Computed values

With r²SCAN, we obtain for a (10-14)-oriented surface of Zr-Pt-Al compound ZrPt3Al2 (P63/mmc) (outermost layer Pt, subsurface Al and Pt) a Δz of surface Pt (positive away from the slab center) of -0.32 Å.
Calculations on ZnAl2GeP4 (I-4) with HSE06 yield a calculated minimum direct band gap of 2.07 eV and a calculated E_g^SOC of 1.94 eV.
With r²SCAN, we obtain for Co8Au (I4/mmm) a per-atom electron population of the occupied Co(3d) states of 7.8, a centre of gravity of the occupied Co 3d states with respect to the Fermi energy of -2.79 eV, a per-atom electron population of the occupied Au(5d) states of 9.6 and a centre of gravity of the occupied Au 5d states with respect to the Fermi energy of -5.70 eV.
With r²SCAN, we obtain for Ba4Ti7TaAs8O4 (Pmmm) a calculated band gap E_g of 0.00 eV.
With r²SCAN, we obtain for Li2Sr4Al2Ta2ON8 (P21/c) a bulk modulus K of 88 GPa.
With HSE06, as a correction to r²SCAN, we obtain for a (11-22)-oriented surface of Al2UO6 (aluminum uranium oxide) (P-31m) a HSE06 depth of the valence band maximum below the vacuum level of 8.41 eV and a depth of the HSE06 conduction band minimum below the vacuum level of 5.19 eV.
With r²SCAN, we obtain for amorphous Co19Zr81 alloy (remark: a learned potential made the glass) a material density of 6.84 g/cc.
With rVV10, we obtain for AlB2-type CrB2 a bulk modulus K of 259 GPa. Measurements on CrB2 (P6/mmm) find a bulk modulus of 230 GPa (powder, high-pressure X-ray diffraction).
With r²SCAN, we obtain for the Pt-Rh-Au compound Pt2Rh3Au4 (Fmm2) (remark: doubtful) a DOS within ~0.4 eV of E_F of 0.984 states/eV per atom.
Calculations on AlMo4S8 (aluminum molybdenum sulfide) (R3m) with r²SCAN yield a net magnetization of 0.08 μ_B/atom.
With r²SCAN, we obtain for a film, in (0001) orientation, of Ag-Cu compound Ag3Cu (thickness ~9 Å, Au replacing the outermost Ag atoms) (remark: doubtful) a workfunction of 4.85 eV.
Calculations on NiFeNbO4F2 (Pm) with r²SCAN+U yield an average QTAIM charge of Ni of 1.49 e, an average QTAIM charge of Fe of 1.99 e, an average QTAIM charge of Nb of 2.87 e, an average QTAIM charge of O of -1.21 e and an average QTAIM charge of F of -0.77 e.
Calculations on Nb6RhGa (Pm-3) with SOGGA yield a V/N of 16.5 Å3/atom.
With r²SCAN+rVV10, we obtain for Y8CuTe4Se3 (R-3m) (remark: metallic, and in good metals electrons carry most of the heat) a Pugh's ratio B/G of 1.80, a longitudinal sound velocity v_L of 4.43 km/s, a transverse speed of sound of 2.50 km/s, a mean sound velocity v_m of 2.78 km/s, a Debye temp. of 278 K and an amorphous limit of the lattice thermal conductivity of 0.59 W m⁻¹ K⁻¹.
Calculations on Cs2PtI2Cl4 (I4/mmm) with G0W0 from HSE06 with spin-orbit coupling yield a signed inversion gap at the G0W0 level (negative when bands are inverted) of 1.02 eV and a class margin from G₀W₀ quasiparticle energies of 1.02 eV.
Calculations on NiMn4O5 (nickel manganese oxide) (R-3m) with r²SCAN+U yield a bulk modulus K of 170 GPa.
With r²SCAN+rVV10, we obtain for SnCl2 (tin chloride) (C2/m) ((100) in-plane biaxial strain of +2.4%) a V/N of 27.2 Å3/atom. Measurements on unstrained SnCl2 (Pnma) find a volume of 26.49 Å³/atom (diffraction).
Calculations on 1T-TaSe2 (P-3m1) with optB86b-vdW yield a formation energy per atom of -0.80 eV/atom.
Calculations on Hg2P3Br (Pbcn) with r²SCAN yield a V/N of 24.0 Å3/atom.
With r²SCAN, we obtain for the Hf-Zr-Mo-Rh compound HfZrMoRh (P4mm) an avg. Bader vol. (Hf) of 14.1 Å^3, an avg. Bader vol. (Zr) of 14.1 Å^3, an avg. Bader vol. (Mo) of 21.3 Å^3 and an avg. Bader vol. (Rh) of 21.9 Å^3.
Calculations on Ca2Cd3ZnO6 (C2) with MACE-MPA-0 (machine-learned potential) (remark: without LO-TO splitting) yield a top zone-centre optical mode of 553 cm^-1.
Calculations on ScIn3F6 (scandium indium fluoride) (I4/m) with r²SCAN yield an average QTAIM charge of Sc of 2.23 e, an average QTAIM charge of In of 0.93 e and an average QTAIM charge of F of -0.84 e.
With r²SCAN, we obtain for La2Rh3CuP4 (lanthanum rhodium copper phosphide) (P-4m2) a La-site V_zz of 1.87 ×10²¹ V/m², a La-site field-gradient asymmetry parameter of 0.41, a La quadrupolar coupling magnitude of 9.30 MHz, a highest ν_NQR(La) of 1.96 MHz, a Cu-site V_zz of 0.72 ×10²¹ V/m² and a Cu-site field-gradient asymmetry parameter of 0.00.
Calculations on SrCoPuO5 (strontium cobalt plutonium oxide) (C2/c) with r²SCAN+U yield a convex hull distance ΔE_hull of 111 meV/atom, a D_calc of 6.43 g/cc and a ΔE_f with SOC of -2.646 eV/atom.
With r²SCAN, we obtain for Rb2LiBO3 (C2) a NN B–O separation of 1.37 Å, a NN Li–O separation of 1.98 Å and a NN Rb–O separation of 2.73 Å.
With r²SCAN, we obtain for the Nb-Rh-Pd compound Nb3Rh3Pd2 (Pmmm) an optical absorption per unit volume of a small spherical particle in water between 400 and 700 nm of 9.7 μm²/μm³ and an optical absorption per unit volume of a small spherical particle in water between 700 and 1350 nm of 2.9 μm²/μm³.
With r²SCAN, we obtain for Te2O5 (P21) a specific heat at constant volume at 298 K of 0.385 J g⁻¹ K⁻¹.
Calculations on C18H17N3OS (P-1) with r²SCAN+rVV10 yield an O-site V_zz of -14.4 ×10²¹ V/m², an O-site field-gradient asymmetry parameter of 0.15, an O quadrupolar coupling magnitude of 8.89 MHz, a highest ν_NQR(O) of 2.66 MHz, a S-site V_zz of 16.0 ×10²¹ V/m² and a S-site field-gradient asymmetry parameter of 0.61.
Calculations on C15H26Br2N2Zn (P1) with r²SCAN + SOC yield a spin splitting of the valence band of 9 meV, a spin-splitting parameter α of the valence band of 0.11 eV Å and a conduction-band spin splitting of 0.00 meV.
Calculations on La8Si5Sb (I-4) with r²SCAN yield a NN La–Si separation of 3.05 Å and a NN La–Sb separation of 3.21 Å.
Calculations on Zr2Ni12Si7 (zirconium nickel silicide) (P-3) ((11-20) in-plane biaxial strain of -2.4%) with r²SCAN yield a V/N of 11.9 Å3/atom.
Calculations on the Ca-Cu-Sn compound CaCu3Sn2 (C2/m) with r²SCAN yield a position of the reflectivity dip of 560 nm and a reflectance R(λ_dip) of 44 %.